DFT results

r2SCAN run on beta-cristobalite SiO2 in I-42d, -1.5% biaxial strain in the (001) plane finished: energy difference ΔE with respect to the unstrained lattice = 1.292 meV/atom, mean biaxial stress (tension positive) = -0.614 GPa
rev-vdW-DF2 run on In(NO2)Cl2 in C2/c finished: atomic volume = 20.7 Å3/atom
LDA run on Ga2AlSb3 in Imm2 finished: theoretical band gap = 0.34 eV
PET-OMAD-S (machine-learned potential) run on In in I4/mmm (remark: doubtful) finished: atomic volume = 25.6 Å3/atom [measured: volume = 26.14 Å³/atom (diffraction)]
DD-r2SCANH with spin-orbit coupling run on Ca2HgAsP in Cmc21 finished: theoretical band gap = 1.22 eV
PBEsol run on Al4CS4 in I-4 finished: PBEsol orientation-averaged coefficient of linear thermal expansion α at room temperature in the full quasiharmonic approximation = 5.7 ×10⁻⁶ K⁻¹, degree of compensation of positive thermal expansion by NTE modes at room temperature, calculated with PBEsol = 1 %
HSE06+D3 run on BaSiOTeSe in P212121 finished: theoretical band gap = 2.94 eV
r2SCAN+rVV10 run on YPaSe4 in P2/m finished: ρ_calc = 5.84 g cm⁻³, ΔE vs. competing phases = 19 meV/atom, cohesive energy of the solid = 5.44 eV/atom
PBEsol run on B2 CsCl finished: total (electronic + ionic) dielectric constant = 8.3 [measured: static permittivity = 7.2 (table mostly at 300 K)]
r2SCAN+rVV10 run on Na4In2H in Pmmn finished: ρ_calc = 3.11 g cm⁻³, cohesive energy of the solid = 1.85 eV/atom, DOS(E_F) = 0.415 per eV per atom
PBEsol run on Ni3Si in Pm-3m, +1.6% uniaxial strain along [111], other dimensions held finished: lowest q = 0 optical phonon frequency ν_opt (minus sign if imaginary) = 197.2 cm⁻¹
PBE run on NaReO4 in F-43m finished: magnetic moment = 0.00 μ_B/atom